Simulation summary

* Cs₂NaVClF₅ (I4mm), spins ferromagnetic: HSE maximum atom-resolved spin moment 1.866 μ_B
* ErPtO₂ (R3̄m): GGA-PBEsol maximum atom-resolved spin moment 2.787 μ_B
* PtMn (P4/mmm), +3% biaxial strain in the (100) plane: r²SCAN maximum atom-resolved spin moment 4.186 μ_B, energy difference ΔE with respect to the unstrained lattice 26.98 meV per atom, average of the two in-plane principal stresses (tension taken as positive) 9.302 GPa; vs observed: unstrained PtMn (P4/mmm): ordered moment 4.3 μB (for Mn, atomically ordered)
* cuprous chromite (Cmcm): PBEsol+U maximum atom-resolved spin moment 2.972 μ_B; vs observed: CuCrO2 (R-3m): ordered moment 2.8 μB (single crystal, for Cr, 5 K, neutron diffraction)
* Cs₂LiCrF₆ (P3̄m1): r²SCAN (remark: doubtful: differences from other cells or methods may come from unequal k-meshes, smearings or other settings) maximum atom-resolved spin moment 2.384 μ_B
* PrSCl (P4/nmm): PBEsol+SOC maximum atom-resolved spin moment 1.877 μ_B, maximum absolute site-resolved orbital moment m_orb 1.813 μ_B
* Mg₆Cd₁₅SbTe₂₀ (Cm): GGA-PBEsol (remark: doubtful: the moment doesn't fit the electron count, so bands are partly filled on this k-mesh) maximum atom-resolved spin moment 0.089 μ_B
* InMnGaF6 (P312), (11-20) surface, 5.4 Å film: r2SCAN+rVV10 maximum atom-resolved spin moment 4.313 μ_B
* MgNiN (P4/mmm): sX-LDA maximum atom-resolved spin moment 0.984 μ_B
* Sr₃MgFe₂O₉ (P3̄m1), -3% biaxial strain in the (0001) plane: vdW-DF-C09 maximum atom-resolved spin moment 2.127 μ_B
* Ba2CoOsO6 (I4/mmm): HSE (remark: not the ground state) maximum atom-resolved spin moment 3.017 μ_B
* Ba2MnSe4 (Fmmm), -2% uniaxial strain along [100]: HSE (remark: not the ground state) maximum atom-resolved spin moment 3.823 μ_B
* AgCoCl3 (Cmc21), sheet, 1 layer: HSE06+D3 (remark: not the ground state) maximum atom-resolved spin moment 2.661 μ_B
* TiV₃O₈ (Pm), +3.6% shear strain between [100] and [010]: r²SCAN maximum atom-resolved spin moment 1.081 μ_B, energy difference ΔE with respect to the unstrained lattice 1.461 meV per atom, stress in shear 0.787 GPa
* Ba₂ZrTiN₄ (P4mm), C substituting for N (next to 1 Zr), 1 in 16: r2SCAN+rVV10 maximum atom-resolved spin moment 0.336 μ_B
* Mg2MnO3 (Immm): r2SCAN+rVV10 maximum atom-resolved spin moment 4.294 μ_B
* CuSiO3 (Pmma): rSCAN (remark: not the ground state) maximum atom-resolved spin moment 0.693 μ_B
* NaTl2CrCl6 (P-3m1), (10-10) surface, 11.9 Å film: GGA-PBEsol maximum atom-resolved spin moment 2.711 μ_B
* manganese diselenide (P3̄m1), spins parallel: LDA maximum atom-resolved spin moment 2.640 μ_B; vs observed: MnSe2 (cubic, Pa-3): ordered moment 5 μB (for Mn, 4.2 K)
* HfVBr₆ (P3̄1m): PBEsol+SOC maximum atom-resolved spin moment 2.405 μ_B, maximum absolute site-resolved orbital moment m_orb 0.008 μ_B
* Sr₂ScRuO₆ (C2/m): HSE maximum atom-resolved spin moment 2.163 μ_B; vs observed: Sr2ScRuO6 (P21/c): ordered moment 1.97 μB (for Ru, 3 K, neutron powder diffraction)
* rutile MnF2 (P42/mnm): GGA-PBEsol maximum atom-resolved spin moment 4.416 μ_B; vs observed: ordered moment 5 μB (rutile, for Mn)
* CsTiSe₂ (C2/c), -1% biaxial strain in the (100) plane: GGA-PBEsol maximum atom-resolved spin moment 0.814 μ_B, energy difference ΔE with respect to the unstrained lattice 0.910 meV per atom, average of the two in-plane principal stresses (tension taken as positive) -0.372 GPa
* europium vanadate (I4₁/a): r²SCAN maximum atom-resolved spin moment 6.035 μ_B